Computed values

Rb3NaV2O7 (C2/m) by r2SCAN → elastic constant C<sub>46</sub> 1.7 GPa
YTaCo2Sb2 (Pmn21) by r2SCAN → energy offset between the first and second valence bands 0.00 eV
ordered Cs<sub>1.5</sub>Na<sub>0.5</sub>CrO<sub>4</sub> (P-3m1) by r2SCAN (remark: without LO-TO splitting) → ω<sub>max</sub>(Γ) 971 cm⁻¹
alpha-O<sub>8</sub>S<sub>2</sub>Zr by HSE06 → aa component of the lattice thermal conductivity tensor at 300 K (phonon Boltzmann equation, DFT-HSE06) 1.27 W m-1 K-1, BTE-calculated LTC along the b axis at 300 K using HSE06 1.57 W m-1 K-1, κ<sub>L</sub> along c at 300 K (HSE06, phonon BTE) 1.13 W m-1 K-1, κ-weighted median phonon MFP (HSE06, BTE, 300 K) 2.5 nm, average isotopically pure lattice thermal conductivity at 300 K (BTE, HSE06) 1.34 W m-1 K-1, Γ<sub>4ph</sub>/Γ<sub>total</sub> of heat-carrying modes (300 K, BTE, HSE06) 34.1 %
H<sub>2</sub>O<sub>5</sub>V<sub>2</sub> (C2/m) by HSE06 → theoretical energy band gap 2.30 eV [expt.: H2O5V2 (C2/m): optical gap = 1.2 eV (nanostructure, absorption onset from reflectance)]
Au<sub>3</sub>InSc<sub>2</sub> (P-3m1) by r2SCAN → bare plasma frequency ω<sub>pl</sub> 3.52 eV, RMS Fermi velocity 4.13 ×10⁵ m/s, figure of merit ρ<sub>0λ</sub> 17.6 ×10⁻¹⁶ Ω m², lowest Drude plasma frequency 3.04 eV, ħω_p (max) 3.73 eV, ρ × λ (best axis) 15.9 ×10⁻¹⁶ Ω m²
low-BaO<sub>5</sub>Si<sub>2</sub>, O-site F, site 8d at 0.09 0.04 0.76, in the growth that favours it most by r²SCAN with HSE06 band edges → formation energy for E<sub>F</sub> in the middle of the band gap -0.08 eV
Pt<sub>2</sub>RhTi (P4/mmm) by r2SCAN → theoretical energy band gap 0.00 eV
(1 1 0)-oriented InScYZn surface (F-43m), 5.0 Å film by r²SCAN+rVV10 → density of states N(E) averaged over approximately E<sub>F</sub> ± 0.2 eV 1.257 states/eV per atom
CS<sub>2</sub>Y<sub>6</sub> (C2/m) by r²SCAN+rVV10 (remark: metallic, and in good metals electrons carry most of the heat) → ratio of bulk modulus to shear modulus 2.10, speed of sound (longitudinal) 4.78 km/s, v<sub>t</sub> 2.58 km/s, average sound speed v<sub>avg</sub> 2.88 km/s, T<sub>D</sub> 293 K, theoretical minimum κ<sub>L</sub> 0.65 W m-1 K-1
NaO<sub>4</sub>RbZn<sub>3</sub> (Cm) by r²SCAN + spin-orbit coupling → r2SCAN E<sub>g</sub> w/ SOC 1.79 eV
CoLi<sub>4</sub>MnO<sub>6</sub> (C2) by r²SCAN+U → electron effective mass 18.00 mₑ
P4<sub>2</sub>/mnm SnO<sub>2</sub> (100) grown on P4<sub>2</sub>/m PdS (101) by r²SCAN+rVV10 with HSE06 band edges → ΔE<sub>v</sub> (SnO<sub>2</sub> relative to PdS) -1.93 eV, ΔE<sub>c</sub> (SnO<sub>2</sub> relative to PdS) 0.04 eV
BeF<sub>6</sub>LuRb (P2<sub>1</sub>/m), at 300 K by r2SCAN → lattice thermal conductivity along the a axis within a single 100 nm grain 1.6 W m-1 K-1, b-axis lattice thermal conductivity of a single 100 nm grain 2.3 W m-1 K-1, phonon thermal conductivity in the c direction inside one 100 nm grain 1.5 W m-1 K-1
MnNiAl2 (P4/mmm), neutral Mn vacancy by r2SCAN → M<sub>tot</sub>(with vacancy) − M<sub>tot</sub>(pristine) -2.71 μ_B
Ba3SiS5 (Pnma), N on S's site by the study of a defect (r²SCAN+rVV10, against HSE06's band edges) → defect formation energy at mid-gap under the most favorable growth conditions 1.83 eV